DFT results

With r²SCAN, we obtain for triclinic TiAgF$_6$ in P$\bar{1}$ (remark: doubtful) a cell length b of 5.132 Å. Experimentally, TiAgF6 (P-1) has a = 5.16, b = 5.161, c = 5.675 Å (powder, on the paper's own axes).